DFT results

silver nitrate (AgNO3) (space group C2/c) by r2SCAN+rVV10 → formation energy per atom -0.3 eV atom⁻¹; vs expt.: AgNO3 (Pbca): formation enthalpy = -29.4 kcal/mol (291 K)
CsGaI4 (space group I-42m) by r2SCAN+rVV10 → formation energy per atom -1.0 eV atom⁻¹
Cs2CrSnCl6 (space group I4/mmm) by HSE06 hybrid DFT → formation energy per atom -1.6 eV atom⁻¹
InHfTaO6 (space group P-1) by r2SCANh → formation energy per atom -3.0 eV atom⁻¹
lutetium chloride (LuCl3) (space group R-3c) by r2SCAN+rVV10 → formation energy per atom -2.6 eV atom⁻¹; vs expt.: LuCl3 (C2/m): formation enthalpy = -226 kcal/mol, or -2.45 eV/atom (298 K, critical evaluation of experiments)
TmCuAs2 (space group P4/nmm) by GGA-PBE → formation energy per atom -0.8 eV atom⁻¹
GeSi2O6 (space group Fdd2) by r2SCAN meta-GGA → formation energy per atom -2.6 eV atom⁻¹
MgZnSe2 (space group P3m1) by GGA-PBEsol → formation energy per atom -0.9 eV atom⁻¹
CrFeAl2 (space group Fm-3m) by r2SCAN meta-GGA → formation energy per atom -0.2 eV atom⁻¹
AuIrF8 (space group P21) by GGA-PBE → formation energy per atom -1.3 eV atom⁻¹
Ti3CN2 (space group I4/mmm) by GGA-PBEsol → formation energy per atom -1.6 eV atom⁻¹
TaV2B6 (space group P6/mmm) by GGA-PBE → formation energy per atom -0.7 eV atom⁻¹
MgGa2Br8 (space group P-3) by r2SCAN+rVV10 → formation energy per atom -1.1 eV atom⁻¹
BAl2As3 (space group P3m1) by GGA-PBE → formation energy per atom -0.1 eV atom⁻¹
cadmium iodide (CdI2) (space group R-3m) by r2SCAN+rVV10 → formation energy per atom -0.7 eV atom⁻¹; vs expt.: CdI2 (hexagonal): formation enthalpy = -203.3 kJ/mol, or -0.7024 eV/atom (298 K)
MgCdZn2O4 (space group P3m1), 1/1 superlattice by SevenNet-0 (machine-learned potential) → formation energy per atom -1.6 eV atom⁻¹
In3P2SI (space group Pmn21) by r2SCAN+rVV10 → formation energy per atom -0.5 eV atom⁻¹
KCo3Te3 (space group C2/m) by r2SCAN+rVV10 → formation energy per atom -0.2 eV atom⁻¹
LuY2BeB5 (space group Amm2) by r2SCAN meta-GGA → formation energy per atom -0.5 eV atom⁻¹
cubic perovskite sodium zinc fluoride by GGA-PBE → formation energy per atom -2.5 eV atom⁻¹; vs expt.: NaZnF3 (Pnma): formation enthalpy = -1344 kJ/mol (powder, 298 K, solution calorimetry in nitric acid)
Ca3B2N4 (space group Cmce) by r2SCAN meta-GGA → formation energy per atom -1.4 eV atom⁻¹; vs expt.: Ca3B2N4 (phase not stated): formation enthalpy = -1062.1 kJ/mol (298 K, oxide melt solution calorimetry)
FeCl3 (space group Pnnm) by r2SCAN+rVV10 → formation energy per atom -1.1 eV atom⁻¹; vs expt.: FeCl3 (BiI3 type, R-3): formation enthalpy = -95.46 kcal/mol, or -1.035 eV/atom (298 K)
RbBiTi2O6 (space group P4mm) by GGA-PBEsol → formation energy per atom -2.5 eV atom⁻¹
CsLaSnSe4 (space group P21) by r2SCAN+rVV10 → formation energy per atom -1.4 eV atom⁻¹
TiSnGe4O12 (space group C2) by GGA-PBEsol → formation energy per atom -1.9 eV atom⁻¹
CeCoC2 (space group Cc) by r2SCAN meta-GGA → formation energy per atom -0.3 eV atom⁻¹
ytterbium telluride (YbTe) (space group F-43m) by r2SCAN+rVV10 → formation energy per atom -1.4 eV atom⁻¹
NaBiTi2O6 (space group R-3) by r2SCAN meta-GGA → formation energy per atom -2.6 eV atom⁻¹
RuTl2 (space group Fddd) by GGA-PBEsol → formation energy per atom 0.5 eV atom⁻¹
Ti2TaRu3 (space group P4/mmm) by PET-OMat-S (machine-learned potential) → formation energy per atom -0.6 eV atom⁻¹
Ta2PtAl5 (space group P4/mmm) by r2SCAN meta-GGA → formation energy per atom -0.3 eV atom⁻¹
AgAlCl5 (space group C2/m) by r2SCAN+rVV10 → formation energy per atom -1.3 eV atom⁻¹